With PET-MAD-S 1.6+D3(BJ) (machine-learned potential), we obtain for triclinic C36H30N4 in P-1 (remark: doubtful: the cell isn't fully relaxed) a cell volume per atom of 10 A^3/atom. Measurements on C36H30N4 (P-1) find a volume of 10.29 Å³/atom (296 K, diffraction).

With DFT (r2SCAN), we obtain for PrGeBO5 in P31 a cell volume per atom of 12 A^3/atom.

Calculations on trigonal InGaAlAs3 in P3m1 ([0001] axis strained uniaxially by -1.5%) with PET-MAD-S 1.6+D3(BJ) (machine-learned potential) yield a cell volume per atom of 24 A^3/atom.

Calculations on monoclinic BaSrCa4 in P2/m with DFT (r2SCAN) yield a cell volume per atom of 49 A^3/atom.

With DFT (r2SCAN), we obtain for orthorhombic Ir2ZrSi in Cmcm a cell volume per atom of 16 A^3/atom.

Calculations on monoclinic Cs2LaScCd2S6 in C2/m (superlattice, 1/1 stacking) with DFT-PBEsol yield a cell volume per atom of 28 A^3/atom.

With DFT (r2SCAN), we obtain for tetragonal CoPd9Cu2 in P4/mmm a cell volume per atom of 14 A^3/atom.

With DFT (r2SCAN), we obtain for Mo5WPt2 in C2/m a cell volume per atom of 16 A^3/atom.